Calculated properties

## Ag2CdSnS4 [I-42m], N on S's site
DD-RSH-CAM results
charge-state transition level (0/-) referenced to the VBM: 1.02 eV
charge-state transition level (0/-) under the CBM: 0.71 eV

## Zr6IrZn5 [Cmmm]
r²SCAN results
N(E$_{F}$) including spin-orbit coupling: 0.44 per eV per atom
cohesive energy with SOC: 4.35 eV/atom

## rhombohedral BaZn$_{3}$ [R-3m]
r²SCAN results
stiffness coefficient c$_{11}$: 104 GPa
stiffness coefficient c$_{12}$: 27.8 GPa
stiffness coefficient c$_{13}$: 12.6 GPa
stiffness coefficient c$_{33}$: 81.8 GPa
stiffness coefficient c$_{44}$: 5.1 GPa
stiffness coefficient c$_{14}$: 2.9 GPa

## monoclinic sodium hydrogen selenate [P2$_{1}$/c]
HSE results
theoretical smallest valence-to-conduction band separation at the same k-point: 5.86 eV
theoretical energy gap including spin-orbit interaction: 5.84 eV

## rhombohedral CuVS$_{2}$ [R3m]
r²SCAN + SOC results
V orbital magnetic moment (spin quantization axis along [213]): -0.014 μ_B
V orbital moment for magnetization along [1 0.50 −0.01]: -0.016 μ_B

## orthorhombic YTi$_{2}$O$_{5}$ [Pmn2$_{1}$], gap: HSE06, wavelength: 589, thickness: 500
r²SCAN+U with independent particles and HSE06's gap results
spread of the absorption onset energy E$_{onset}$ between polarisations: 0.02 eV
absorption coefficient at 589 nm: 34.95 per μm
photovoltaic efficiency limit for an absorber thickness of 500 nm: 16.0 %
high-frequency dielectric constant ε$_{∞}$ in the independent-particle approximation: 4.48

## Ca2IrZnC [P4/mmm], at 5 GPa
LDA results
theoretical VBM–CBM gap: 0.00 eV

## tetragonal Ba$_{2}$ScAg$_{3}$Bi$_{4}$ [P-4m2]
r²SCAN+rVV10 results
cell volume per atom: 29.6 Å³/atom

## La2InGa2 [P4/mbm]
r²SCAN results
L*: 81
CIE 1976 a* coordinate: 1
CIELAB yellow-blue coordinate b*: 1
chroma in the CIE L*a*b* colour space: 2

## NiGa2S4 [C2]
r²SCAN results
remark: without LO-TO splitting
highest Γ-point phonon frequency: 375 cm⁻¹
measured: NiGa2S4 (trigonal layered, P-3m1): highest zone-centre phonon 450 cm⁻¹ (single crystal, Raman scattering)

## tetragonal Cs$_{2}$IrBr$_{2}$F$_{4}$ [I4/mmm]
r²SCAN+rVV10 results
effective hole mass parallel to the ab plane: 4.0 m0
hole mass parallel to the c-axis: 1.7 m0

## Bi2Te3-type indium(III) telluride [R-3m]
r²SCAN+rVV10 results
electric field gradient V$_{zz}$ at In: 4.61 ×10²¹ V/m²
EFG asymmetry parameter η at the In site: 0.00
magnitude of e²qQ/h at the In site: 86.1 MHz
highest NQR transition frequency for In: 14.4 MHz

## Mg5Ag2 [C2/c]
r²SCAN results
N_4d(E$_{F}$) of Ag in states/(eV·Ag atom): 0.024

## monoclinic CsCrP$_{2}$OS$_{6}$ [C2]
r²SCAN+rVV10 results
net magnetization: 0.27 Bohr magnetons per atom

## orthorhombic SrCuO$_{2}$
PBEsol+U results
ε$_{∞}$: 6.48
ionic dielectric constant: 7.17
index of refraction: 2.55
birefringence Δn: 1.342
reflectance in the transparent region below the gap: 0.190
electronic polarizability: 8.69 Å³ per formula unit

## KAlP4O12 [C2/m], holes
HSE06 + SOC results
remark: The holes are so heavy that they may hop rather than move in bands, which the calculation assumes
(S²σ/τ)_max at T = 300 K: 2.9 ×10¹⁰ W/(m K² s)
(S²σ/τ)_max at T = 600 K: 3.7 ×10¹⁰ W/(m K² s)
(S²σ/τ)_max at T = 900 K: 3.9 ×10¹⁰ W/(m K² s)

## tetragonal Y$_{5}$Zn [P4/mmm]
GGA-PBEsol results
lowest optical phonon frequency at Γ (imaginary shown as negative): 61.45 cm⁻¹
ab-plane electron-phonon resistivity at 300 K: 52.49 micro-ohm cm
c-axis electron-phonon resistivity at 300 K: 137.8 micro-ohm cm
electron-phonon coupling parameter: 0.471
mean free path of electrons at 300 K: 2.728 nm

## monoclinic BaSr(CN$_{2}$)Cl$_{2}$ [Cm]
r²SCAN results
energy offset between the first and second valence bands: 0.00 eV

## monoclinic lanthanum zinc titanate (10-1) [P2$_{1}$/c], outermost layer O, subsurface O and O
r²SCAN results
change in distance of the outermost O atoms from the slab midplane on relaxation: -0.28 angstrom

## tetragonal TaRh [P4/mmm]
PET-MAD-S 1.6 (machine-learned potential) results
lowest optical phonon frequency at Γ (imaginary shown as negative): 126.0 cm⁻¹

## MgTe [F-43m], Mg migration by the vacancy mechanism, charge: 2, path: the easiest
HSE06 on a learned potential's paths results
migration energy: 0.75 eV

## AlVTe2O8 [P21/c]
vdW-DF-cx results
formation energy: -1.91 eV/atom

## tetragonal potassium hexabromoniobate(IV) [I4/mmm]
r²SCAN+rVV10 results
cell volume per atom: 31.2 Å³/atom

## ScCu4Si2 [P42/mnm]
r²SCAN results
resistivity × MFP, worst axis: 20.9 ×10⁻¹⁶ Ω m²